Simulation summary

formula	space group	case	functional	remark	result	expt.
W$_2$Fe$_3$Si	P6$_3$/mmc, No. 194	(10-10) surface plane, slab thickness = 4.1 Å	PBEsol	-	net magnetic moment μ 0.83 μB per atom	-
Nb$_3$GaC$_2$	P6$_3$/mmc, No. 194	-	r2SCAN	-	mean atomic volume 13.3 Å3/atom	-
LaRu2GeN	Cmcm	-	r2SCAN	-	principal component of the electric field gradient at the lanthanum site 4.16 ×10²¹ V/m²; lanthanum electric field gradient (EFG) asymmetry parameter 0.38; size of the La NMR quadrupolar coupling C$_Q$ 20.7 MHz; highest zero-field quadrupole resonance frequency of the La nuclei 4.37 MHz; principal component of the electric field gradient at the ruthenium site 5.95 ×10²¹ V/m²; ruthenium electric field gradient (EFG) asymmetry parameter 0.90	-
Nb$_4$NiRu$_5$	C2/m, No. 12	-	r2SCAN	-	principal component of the electric field gradient at the nickel site -5.52 ×10²¹ V/m²; nickel electric field gradient (EFG) asymmetry parameter 0.11; size of the Ni NMR quadrupolar coupling C$_Q$ 21.6 MHz; highest zero-field quadrupole resonance frequency of the Ni nuclei 10.8 MHz	-
Sr$_3$Ni$_4$Sn$_4$	I-43m, No. 217	-	r2SCAN	-	plasma frequency 2.44 eV; Fermi-surface rms average of v$_F$ 4.78 ×10⁵ m/s; resistivity–mean free path product (ρλ) 40.6 ×10⁻¹⁶ Ω m²; spin polarization of the current 100 %	-
HfZrO4	Pc	Al on Hf's site next to Mg on Hf's site, an ordered alloy	r2SCAN	the host may rearrange around Al_Hf–Mg_Hf(0); the host may rearrange around Mg_Hf(0)	E$_b$ for (Al$_{\mathrm{Hf}}$–Mg$_{\mathrm{Hf}}$)$^{0}$ formed from Al$_{\mathrm{Hf}}^{0}$ + Mg$_{\mathrm{Hf}}^{0}$ (positive = bound) 1.44 eV	-
Ni$_4$In$_3$Sn$_2$Sb	P3m1, No. 156	-	PET-OMat-S (machine-learned potential)	without LO-TO splitting	highest phonon wavenumber at q = 0 (without LO–TO splitting) 216 cm^-1	-
Sb$_2$(SO$_4$)$_3$ (antimony trisulfate)	R-3c, No. 167	-	r2SCAN	-	effective mass of electrons 1.50 m_e	-
RhPtAs	F-43m, No. 216	-	r2SCAN	-	4d orbital population per Rh atom (occupied states) 8.3; barycentre of the filled part of the Rh 4d band referenced to the Fermi energy -3.15 eV; 5d orbital population per Pt atom (occupied states) 8.9; barycentre of the filled part of the Pt 5d band referenced to the Fermi energy -4.40 eV; 4s orbital population per As atom (occupied states) 1.6; barycentre of the filled part of the As 4s band referenced to the Fermi energy -13.41 eV	-
non-crystalline Zr$_{17}$Ti$_{13}$Hf$_{3.3}$O$_{66.7}$	-	-	r2SCAN+rVV10	a learned potential made the glass	ρ 5.350 g/cm3; Young's modulus 142.465 GPa; mean cationic coordination number ⟨CN⟩ 6.270; mean bond distance 2.064 Å; ΔE$_{form}$ -3.539 eV atom⁻¹	-
V3CrRu4	Im-3m	-	PET-OMat-S (machine-learned potential)	-	mean atomic volume 13.5 Å3/atom	-
K$_2$Mg$_2$SbP	P2$_1$/m, No. 11	2/2 superlattice	PET-OMAD-S (machine-learned potential)	-	orientation-averaged phonon thermal conductivity at 300 K 2.014 W m⁻¹ K⁻¹; Tr(κ$_L$)/3 at 300 K with zero isotopic mass variance 2.033 W m⁻¹ K⁻¹	-
BaNiO3 (barium nickelate)	P63mc	-	r2SCAN	doubtful	mean atomic volume 13.2 Å3/atom	volume = 13.20 Å³/atom (diffraction)
junction between (0001)-oriented Ti$_5$Si$_3$ and (111)-oriented Si	-	-	HSE06	an idealized interface; the same calculation in r2SCAN failed its lab check	n-type Schottky barrier height 0.67 eV; Schottky barrier height for holes 0.49 eV	-
CuGaTeS	Cc	V on Cu's site	r2SCAN with HSE06 band edges	-	N$_{unpaired}$ (q = +2) 2; N$_{unpaired}$ (q = +1) 3; N$_{unpaired}$ (q = 0) 4	-
Ba$_2$Pd$_6$AlSn	C2/m, No. 12	-	r2SCAN	-	unscreened Drude plasma energy 3.09 eV; unscreened plasma energy (minimum over polarisation directions) 2.59 eV; solar absorptivity of the opaque material 47 %; luminous transmittance of a 10 nm thick film 25 %; spectral width of the indefinite-permittivity range 0.00 eV; mean imaginary dielectric constant ε₂ due to interband transitions at wavelengths of 800 to 2500 nm 23	-
6H-perovskite Ba$_3$ZnOs$_2$O$_9$	-	-	r2SCAN shifted to the HSE06 gap	-	long-wavelength limit of the optical refractive index n$_∞$ 2.35; ion-clamped dielectric constant 5.53; n(589 nm) 2.57; Δn (long-wavelength limit) 0.354; birefringence at a wavelength of 589 nm 0.593; optical absorption edge at 1 μm⁻¹ (direct transitions only) 2.57 eV	-
AuInS	P2$_1$/c, No. 14	In$_{\mathrm{i}}$, under the most favorable growth conditions for the defect	r2SCAN with HSE06 band edges	-	formation energy ΔE$_f$ with the Fermi level at the center of the bandgap 1.77 eV	-
La$_6$Mg$_{23}$Bi	Fm-3m, No. 225	-	r2SCAN	-	reflectance at 450 nm 61 %; reflectance at 550 nm 66 %; reflectance at 633 nm 67 %; reflectance at 650 nm 66 %	-
Rb2TbGaSi4O12	C2/c	-	r2SCAN shifted to the HSE06 gap	-	long-wavelength limit of the optical refractive index n$_∞$ 1.58; ion-clamped dielectric constant 2.50; n(589 nm) 1.59; Δn (long-wavelength limit) 0.009; birefringence at a wavelength of 589 nm 0.010; Abbe number 69	-
K2CeF6	P-62m	-	PET-OMat-S (machine-learned potential)	-	G$_{Hill}$ 20.84 GPa; Hill Young's modulus E$_H$ 53.81 GPa; c$_{11}$ 70.41 GPa; c$_{12}$ 32.51 GPa; c$_{13}$ 19.04 GPa; c$_{33}$ 106.6 GPa	-
non-crystalline GeAsSe (atomic ratio Ge:As:Se = 14:8:78)	-	-	r2SCAN+rVV10	a learned potential made the glass	ρ 4.180 g/cm3; Young's modulus 12.996 GPa; average number of nearest neighbors per atom 2.370; mean bond distance 2.383 Å; ΔE$_{form}$ -0.067 eV atom⁻¹	-
Hf$_2$GeN	P6$_3$/mmc, No. 194	(10-12) surface plane	r2SCAN	-	surface energy γ 1.77 J m⁻²	-
Au$_2$GaSb	I-42d, No. 122	(110) surface plane, slab thickness = 8.0 Å	rMS-RPBEl	doubtful: it includes the strain energy of another functional's geometry	surface energy γ 0.38 J m⁻²	-